Formula & Symmetry & System & Theory & Remark & Result & experiment \\
\hline
La2AuZn5 & Cmcm & - & DFT (r2SCAN) & - & calculated SOC-corrected band gap 0.00 eV & - \\
Rb2PaUS6 & No. 225 & - & r2SCAN+rVV10 & - & size of the spin moment per uranium atom with spin-orbit interaction included 1.07 μ_B & - \\
Nb3Ru2Au & No. 123 & - & DFT (r2SCAN) & - & Vzz at the Ru nucleus 2.22 ×10²¹ V/m²; quadrupole asymmetry parameter for ruthenium 0.00; magnitude of the Ru quadrupole coupling constant 24.7 MHz; highest Ru NQR frequency 7.42 MHz & - \\
Li4Sr3Ge2N6 & No. 12 & - & DFT (r2SCAN) & - & phonon contribution to the Helmholtz free energy (T = 50 K) 65 meV/atom; phonon contribution to the Helmholtz free energy (T = 100 K) 63 meV/atom; phonon contribution to the Helmholtz free energy (T = 200 K) 54 meV/atom; phonon contribution to the Helmholtz free energy (T = 298 K) 36 meV/atom; phonon contribution to the Helmholtz free energy (T = 600 K) -52 meV/atom; phonon contribution to the Helmholtz free energy (T = 1000 K) -225 meV/atom & - \\
Sr4Ga2C & No. 141 & - & SevenNet-l3i5 (machine-learned potential) & - & arithmetic mean of the Voigt and Reuss shear moduli 19.24 GPa; modulus of elasticity (Hill average) 48.30 GPa; c11 60.19 GPa; c12 18.02 GPa; c13 23.39 GPa; c33 46.79 GPa & - \\
C15 GdFe2 & Fd-3m & (111) surface, ending in half a plane of Fe over Gd & DFT (r2SCAN) & - & surface energy per unit area 1.5 J/m^2 & - \\
Cs2SnCl4Br2 & No. 139 & O_Cl, 1 out of 16 & DFT (r2SCAN) & - & substitution energy E_sub 1.9 eV & - \\
NbVFe & No. 38 & - & DFT (r2SCAN) & metallic, and in good metals electrons carry most of the heat & Pugh's ratio B/G 2.20; longitudinal sound velocity 6.09 km s⁻¹; shear sound velocity 3.24 km s⁻¹; mean sound speed 3.62 km s⁻¹; ΘD 443 K; minimum phonon thermal conductivity 1.2 W/mK & - \\
RuSi2 & Cmce & at 600 K & DFT (r2SCAN) & - & frequency at 50% cumulative lattice thermal conductivity for 100 nm grains 122 cm^-1; frequency at 90% cumulative lattice thermal conductivity for 100 nm grains 290 cm^-1 & - \\
V2NiCuSi2 & Pmn21 & - & DFT (r2SCAN) & - & bulk modulus K 160 GPa & - \\
Ta3Mn4Al & No. 123 & - & DFT (r2SCAN) & - & E_form -0.1 eV per atom & - \\
ScHfZr2N4 & P2/m & - & vdW-DF3-opt1 & - & calculated band-gap energy 0.0 eV & - \\
Er2Rh3Ge & No. 166 & - & DFT (r2SCAN) & - & mean Bader atomic volume of erbium 15.1 Å^3; mean Bader atomic volume of rhodium 19.3 Å^3; mean Bader atomic volume of germanium 15.4 Å^3 & - \\
CsEuCl3 & No. 221 & - & r2SCAN+rVV10 and HSE06 & - & ε_inf 2.66; refractive index 1.63; optical birefringence 0.000; sub-bandgap reflectance 0.057; high-frequency polarizability α∞ 14.8 Å³ per formula unit; maximum polar-mode LO frequency ωLO 276 cm^-1 & - \\
Sc8CoAg2 & C2/m & - & DFT (r2SCAN) & - & average spin moment ms per Co site including the moments it induces 0.88 μ_B & - \\
beta-Cr2N & P-31m & Ti substituting for Cr, 1 in 18 & DFT (PBEsol) & - & density of states within about 0.4 eV of the Fermi energy 1.023 states/eV per atom & - \\
Pr4C2Cl5 & No. 71 & - & DFT (r2SCAN) & - & imaginary part of the dielectric constant due to interband transitions at 0.5 eV 5.8; imaginary part of the dielectric constant due to interband transitions at 0.75 eV 2.4; imaginary part of the dielectric constant due to interband transitions at 1 eV 1.1; imaginary part of the dielectric constant due to interband transitions at 1.25 eV 0.28; imaginary part of the dielectric constant due to interband transitions at 1.5 eV 0.50; imaginary part of the dielectric constant due to interband transitions at 2 eV 4.6 & - \\
Am3Bi & No. 194 & - & r2SCAN+rVV10 & - & unscreened Drude plasma energy 2.71 eV; minimum Drude plasma frequency over polarization directions 2.52 eV; ħω of the lowest plasmon 11.04 eV; total solar absorptance of an opaque surface 48 %; fraction of daylight transmitted by a 10-nm-thick film 28 %; hyperbolic bandwidth 0.00 eV & - \\
Cu2S & No. 63 & - & DFT (r2SCAN) & - & atomic volume 16 Å^3/atom & Cu2S (P43212): volume 15.02 Å³/atom (diffraction) \\
Ba2SrCaAg & P4/mmm & - & DFT (r2SCAN) & - & volume-normalized absorption cross section of a small nanosphere in water (400–700 nm) 62 μm²/μm³; volume-normalized absorption cross section of a small nanosphere in water (700–1350 nm) 7.4 μm²/μm³ & - \\
ScSbS3 & P21/m & interstitial S & the study of a defect in HSE06 (with r2SCAN+rVV10's lattice and size correction) & - & acceptor transition level of the defect above the valence band maximum (HSE06) 0.82 eV; distance of the deepest charge transition level from the closer band edge, calculated with HSE06 0.47 eV & - \\
Ti3Ga2N & No. 213 & - & DFT (r2SCAN) & - & atomic volume 13 Å^3/atom & - \\
Ca6Te2S3Se & No. 5 & - & PET-OMat-S (machine-learned potential) & - & atomic volume 27 Å^3/atom & - \\
K3TeCl & Pnma & - & TASK & - & calculated TASK band gap indirectness (E_dir − Eg) 0.04 eV & - \\
Sc4Ti2Ge3C3 & No. 15 & - & DFT (r2SCAN) & - & ρ × λ (worst axis) 133 ×10⁻¹⁶ Ω m² & - \\
Mn2CoO6 & No. 12 & atomically thin sheet, layer number N = 1 & rVV10 & not the ground state & energy of cleavage 0.4 J/m^2 & - \\
Ba3HfIr2O9 & P63/mmc & - & DFT (r2SCAN) & - & number of 2p electrons per oxygen atom in filled states 5.0; centre of gravity of the occupied O 2p states with respect to the Fermi energy -3.95 eV & - \\
Hg2CdSe3 & No. 9 & (001) surface plane, a half layer of Hg2Cd termination above 3 Se & r2SCAN+rVV10 & - & work function φ 5.6 eV & - \\
BaMn2Sb2 & No. 139 & - & r2SCAN+rVV10 & - & longitudinal wave velocity vl 3.50 km s⁻¹; speed of sound (shear) 1.95 km s⁻¹; ΘD 212 K & Debye temperature 202 K (tetragonal ThCr2Si2-type, calorimetric, heat capacity) \\
KNaZrS3 & No. 15 & - & r2SCAN+rVV10 & - & mean Bader atomic volume of potassium 22.8 Å^3; mean Bader atomic volume of sodium 9.3 Å^3; mean Bader atomic volume of zirconium 13.8 Å^3; mean Bader atomic volume of sulfur 36.6 Å^3 & - \\
Na2PbP2O7 & No. 2 & - & DFT (r2SCAN) & - & elastic modulus c44 26.1 GPa; elastic modulus c55 27.9 GPa; elastic modulus c66 23.1 GPa; elastic modulus c14 7.0 GPa; elastic modulus c15 5.3 GPa; elastic modulus c16 4.1 GPa & - \\
GaN(000-1) with a TiZn2 overlayer & - & - & r2SCAN with HSE06 band edges & this method failed its lab check & Ec − EF at the interface 0.47 eV; EF − Ev at the interface 2.68 eV & - \\